compound & symmetry & system & method & remark & result & experimental value \\
\hline
InTe-I & - & uniaxial strain ∥ [001]: +2.4% & HISS & - & threshold energy for strong absorption (10 per micrometer) 1.963 eV; reflectance at 589 nm 38.08 %; refractive index at a wavelength of 589 nm 4.149; extinction coefficient k at 589 nm 0.541; refractive index at a wavelength of 193 nm 1.165; extinction coefficient k at 193 nm 2.207 & - \\
monoclinic Cs2CuAsO4 & P21/m, monoclinic & - & r²SCAN & - & As–O nearest-neighbor distance 1.68 Å; Cu–O nearest-neighbor distance 1.82 Å; Cs–O nearest-neighbor distance 3.01 Å & - \\
CdSiN2 & Pna21 & (110) surface, ending in CdN over Cd, from the bulk band edges & r²SCAN & - & conduction band minimum below the vacuum level 3.03 eV & - \\
monoclinic La7NiRh4 & Cm, monoclinic & - & r²SCAN & - & principal EFG component Vzz at the Ni site -2.73 ×10²¹ V/m²; η of the EFG at Ni 0.19; absolute value of eQV_zz/h at the nickel nucleus 10.7 MHz; Ni NQR frequency ν_NQR (highest line) 5.37 MHz & - \\
orthorhombic MgIn5 & Cmmm, orthorhombic & - & r²SCAN & - & unscreened Drude plasma frequency ħω_p 8.32 eV; smallest principal Drude plasma energy ħω_p 7.82 eV; position of the lowest plasmon resonance 11.30 eV; plasmonic FOM (−Re ε/Im ε) at 633 nm 2.8; total solar absorptance of an opaque surface 9 %; luminous transmittance T_lum for a 10 nm thin film 14 % & - \\
monoclinic LaAu11Zn & C2/m, monoclinic & - & r²SCAN & - & lightness in the CIE L*a*b* color space 84; redness (a*) -2; b* (CIELAB color) 14; CIE 1976 a,b chroma 15 & - \\
monoclinic Cs2HOCl & P21/m, monoclinic & - & r²SCAN & - & V/N 28.5 Å³ per atom & - \\
HgCl2 & Pnma & - & r2SCAN+rVV10 & - & effective mass of electrons along the crystallographic a axis 0.39 m0; electron m* (∥ c) 0.58 m0; electron effective mass along [010] 0.87 m0 & - \\
AgCuTiTe3 & C2/m & - & r2SCAN with spin–orbit coupling & - & valence-band spin splitting 0.00 meV; valence-band spin-splitting constant 0.00 eV Å; spin-orbit-induced spin splitting in the conduction band 0.00 meV; conduction band spin splitting parameter αc 0.00 eV Å & - \\
tetragonal Ti2MnPd9 & P4/mmm, tetragonal & substitutional Re impurity at the Mn site, substitution level 1/4 & r2SCAN+rVV10 & - & substitution energy 2.16 eV & - \\
SrCaTi2O6 & Cmcm & - & the RPA on the volume (on r2SCAN's orbitals) & - & volume in the random-phase approximation 11.55 Å³ per atom & - \\
Ba4Pt & P2/m & neutral Pt vacancy & r2SCAN+rVV10 & - & net magnetic moment of the vacancy supercell relative to the pristine supercell -0.43 μB & - \\
BaMn2P2 & I4/mmm & - & HSE & - & calculated Eg (direct) 1.22 eV & - \\
orthorhombic perovskite SrHfO3 & Pnma, orthorhombic & (010) surface plane, top layer O, then Hf, from the bulk band edges & HSE & - & VBM depth below vacuum 6.69 eV & - \\
hexagonal TaCu5 & P-62m, hexagonal & uniaxial strain ∥ [0001]: +3%, transverse dimensions constant & r²SCAN & - & average nearest-neighbor distance ⟨dNN⟩ 2.583 Å; minimum first-shell distance around Ta 2.591 Å; first-shell Ta bond distance (max.) 2.702 Å & - \\
Pd2CuSn2 & C2/m & - & HSE & - & electronic DOS in a window of about ±0.4 eV centered on the Fermi energy 0.235 states/eV per atom & - \\
YTiGe & P4/nmm & - & r²SCAN & - & magnetic moment per atom 0.16 μ_B/atom & - \\
Zr4C5 & I4/m & on the lattice of Ti4C5 & r²SCAN & - & average nearest-neighbor distance ⟨dNN⟩ 2.115 Å; average Zr-site bond length (6 nearest neighbors) 2.152 Å & - \\
hexagonal Eu3Rh4Al12 & P63/mmc, hexagonal & - & r²SCAN & - & 400–700 nm absorption cross section per volume of a sphere in water in the small-particle limit 12 μm²/μm³; 700–1350 nm absorption cross section per volume of a sphere in water in the small-particle limit 5.7 μm²/μm³ & - \\
orthorhombic AgSnSbS4 & Imma, orthorhombic & Mössbauer hyperfine parameters of 119Sn & r²SCAN & - & Sn isomer shift relative to CaSnO3 or SnO2 1.20 mm/s; Sn quadrupole splitting 0.48 mm/s; principal EFG component Vzz at the Sn site -5.66 ×10²¹ V/m²; η of the EFG at Sn 0.36 & - \\
monoclinic InGaZnO4 & P2/m, monoclinic & substitutional Si impurity at the Ga site neighboring a substitutional N impurity at the O site, ordered mixed crystal & HSE & N_O(+5) may not be converged & complex binding energy (positive if bound) for EF at the VBM -3.03 eV & - \\
tetragonal ZrTa2Pd9 & I4/mmm, tetragonal & - & r²SCAN & - & Drude plasma energy ħΩ_p 4.23 eV; rms Fermi velocity ⟨v_F²⟩^(1/2) 5.83 ×10⁵ m/s; product of electrical resistivity ρ and carrier mean free path λ 17.0 ×10⁻¹⁶ Ω m²; minimum plasma frequency 3.02 eV; largest principal plasma frequency 4.72 eV; resistivity × MFP along the best axis 13.4 ×10⁻¹⁶ Ω m² & - \\
monoclinic LiCuCO3 & P21/c, monoclinic & Cu antisite on the Li site, at the allowed chemical potentials that minimize its formation energy & r2SCAN with HSE06 band edges & - & E_f(q = +1, EF = E_VBM) -0.36 eV; E_f(q = 0, EF = E_VBM) 0.74 eV; E_f(q = -1, EF = E_VBM) 3.66 eV; E_f(q = -2, EF = E_VBM) 5.74 eV & - \\
cubic BaSnO3 & Pm-3m, cubic & - & Boltzmann equation in r2SCAN & - & off-diagonal share of the lattice thermal conductivity at 300 K from r2SCAN Boltzmann transport 4.00 %; ratio of κL in the most conductive direction to that in the least conductive at 300 K (Boltzmann transport, r²SCAN) 1.00; smallest principal value of the lattice thermal conductivity tensor at 300 K calculated with the r²SCAN functional 8.45 W/mK; mean fractional phonon linewidth at T = 300 K from r²SCAN Boltzmann transport calculations 2.30 %; r2SCAN BTE lattice thermal conductivity at 300 K, averaged over x, y and z 8.45 W/mK & thermal conductivity 9.7 W/(m K) (polycrystal, 95% dense, 295 K, from thermal diffusivity and heat capacity) \\